DFT results

Calculations on Cr6PdGa4 (space group P4/mmm, #123) (double counting: fixed, bands: pbesol, kelvin: 600) with PBEsol+DMFT at 600 K with a fixed double counting, paramagnetic yield a paramagnet's gap by DMFT of 0.0 eV, a mass enhancement by DMFT of 1.95, an electronic heat capacity coefficient γ by DMFT, per formula unit of 74.9 mJ/(mol K²), a paramagnet's largest lasting local moment along one axis by DMFT of 0.96 μB and a largest instantaneous local moment along one axis by DMFT of 2.34 μB.
Calculations on Fe3Rh4Ge (space group P4/mmm, #123) with r2SCAN+DMFT at 600 K with a fixed double counting, paramagnetic yield a paramagnet's gap by DMFT of 0.0 eV, an instantaneous local moment by DMFT of 2.933 μB and a lasting local moment by DMFT of 2.74 μB.
With r2SCAN+DMFT at 600 K with J = 1 eV, paramagnetic, we obtain for Ruddlesden-Popper Sr3Fe2O7 (j: 1.0, double counting: following, bands: r2scan, kelvin: 600) a paramagnet's gap by DMFT of 0.0 eV, a paramagnet's largest lasting local moment along one axis by DMFT of 3.83 μB and a largest instantaneous local moment along one axis by DMFT of 3.982 μB.
Calculations on Mo2Si (space group I4/mcm, #140) with PBEsol+DMFT at 600 K with a fixed double counting, paramagnetic yield a paramagnet's gap by DMFT of 0.0 eV, a mass enhancement by DMFT of 1.13, an electronic heat capacity coefficient γ by DMFT, per formula unit of 6.0 mJ/(mol K²), a largest instantaneous local moment along one axis by DMFT of 1.77 μB and a paramagnet's largest lasting local moment along one axis by DMFT of 0.09 μB.
With PBEsol+DMFT at 600 K with a fixed double counting, paramagnetic, we obtain for V3Ni20P6 (space group Fm-3m, #225) (double counting: fixed, bands: pbesol, kelvin: 600) a paramagnet's gap by DMFT of 0.0 eV, a mass enhancement by DMFT of 2.32, an electronic heat capacity coefficient γ by DMFT, per formula unit of 186.3 mJ/(mol K²), a paramagnet's largest lasting local moment along one axis by DMFT of 2.05 μB and a largest instantaneous local moment along one axis by DMFT of 2.62 μB.
With PBEsol+DMFT at 600 K with a fixed double counting, paramagnetic, we obtain for ScZrMn3Co (space group Amm2) a paramagnet's gap by DMFT of 0.0 eV, a mass enhancement by DMFT of 3.03, an electronic heat capacity coefficient γ by DMFT, per formula unit of 82.6 mJ/(mol K²), an instantaneous local moment by DMFT of 2.71 μB and a lasting local moment by DMFT of 1.87 μB.
With PBEsol+DMFT at 600 K with a fixed double counting, paramagnetic, we obtain for V4Pd5Cu (space group P4/m, #83) (double counting: fixed, bands: pbesol, kelvin: 600) a paramagnet's gap by DMFT of 0.0 eV, a mass enhancement by DMFT of 1.48, an electronic heat capacity coefficient γ by DMFT, per formula unit of 40.0 mJ/(mol K²), a paramagnet's largest lasting local moment along one axis by DMFT of 0.60 μB and a largest instantaneous local moment along one axis by DMFT of 2.05 μB.
With r2SCAN+DMFT at 600 K with a fixed double counting, paramagnetic, we obtain for Ti6O (space group P-31c, #163) a paramagnet's gap by DMFT of 0.0 eV, a mass enhancement by DMFT of 1.18, an electronic heat capacity coefficient γ by DMFT, per formula unit of 10.0 mJ/(mol K²), an instantaneous local moment by DMFT of 1.611 μB and a lasting local moment by DMFT of 0.08 μB.
Calculations on Co2Si3 (space group Pcca, #54) with PBEsol+DMFT at 600 K with a fixed double counting, paramagnetic yield a paramagnet's gap by DMFT of 0.0 eV, a mass enhancement by DMFT of 1.22, an electronic heat capacity coefficient γ by DMFT, per formula unit of 6.9 mJ/(mol K²), a largest instantaneous local moment along one axis by DMFT of 1.32 μB and a paramagnet's largest lasting local moment along one axis by DMFT of 0.10 μB.
With r2SCAN+DMFT at 600 K with a fixed double counting, paramagnetic, we obtain for Fe (space group Fm-3m, #225) (double counting: fixed, bands: r2scan, kelvin: 600) a paramagnet's gap by DMFT of 0.0 eV, a paramagnet's largest lasting local moment along one axis by DMFT of 1.63 μB and a largest instantaneous local moment along one axis by DMFT of 2.32 μB. Measurements on Fe (Im-3m) find a band gap of 0 eV (a metal, no gap).
With PBEsol+DMFT at 600 K with a fixed double counting, paramagnetic, we obtain for Ho2Mn2Fe2Si2CN (space group C2/m, #12) (double counting: fixed, kelvin: 600) (remark: 4f levels left out; 4f moments left out) a paramagnet's gap by DMFT of 0.0 eV, a paramagnet's largest lasting local moment along one axis by DMFT of 2.13 μB and a largest instantaneous local moment along one axis by DMFT of 2.79 μB.
Calculations on B20 FeGe (space group P2_13, #198) (double counting: fixed, bands: r2scan, kelvin: 600) with r2SCAN+DMFT at 600 K with a fixed double counting, paramagnetic yield a paramagnet's gap by DMFT of 0.0 eV, a paramagnet's largest lasting local moment along one axis by DMFT of 0.70 μB and a largest instantaneous local moment along one axis by DMFT of 1.85 μB. Experiment gives FeGe (P213) a band gap of 0 eV (a metal, no gap).
With r2SCAN+DMFT at 600 K with a fixed double counting, paramagnetic, we obtain for NiPt2 (space group Pnma) a paramagnet's gap by DMFT of 0.0 eV, a largest instantaneous local moment along one axis by DMFT of 1.04 μB and a paramagnet's largest lasting local moment along one axis by DMFT of 0.34 μB.
With PBEsol+DMFT at 600 K with a fixed double counting, paramagnetic, we obtain for LaCoAl4 (space group Cmcm, #63) (double counting: fixed, bands: pbesol, kelvin: 600) a paramagnet's gap by DMFT of 0.0 eV, a mass enhancement by DMFT of 1.13, an electronic heat capacity coefficient γ by DMFT, per formula unit of 6.4 mJ/(mol K²), a paramagnet's largest lasting local moment along one axis by DMFT of 0.09 μB and a largest instantaneous local moment along one axis by DMFT of 1.33 μB.
Calculations on Co4Ga3Ge (space group Im-3m, #229) (j: 0.0, double counting: fixed, bands: pbesol, kelvin: 600) with PBEsol+DMFT at 600 K with J = 0 eV and a fixed double counting, paramagnetic yield a paramagnet's gap by DMFT of 0.0 eV, a mass enhancement by DMFT of 1.46, an electronic heat capacity coefficient γ by DMFT, per formula unit of 40.9 mJ/(mol K²), a paramagnet's largest lasting local moment along one axis by DMFT of 0.18 μB and a largest instantaneous local moment along one axis by DMFT of 1.26 μB.
Calculations on BaSm2CoO5 (space group Immm, #71) (u: 10.3, double counting: following, bands: pbesol, kelvin: 600) with PBEsol+DMFT at 600 K with U = 10.3 eV, paramagnetic (remark: 4f levels left out; 4f moments left out) yield a paramagnet's gap by DMFT of 2.34 eV, a paramagnet's largest lasting local moment along one axis by DMFT of 2.86 μB and a largest instantaneous local moment along one axis by DMFT of 2.89 μB.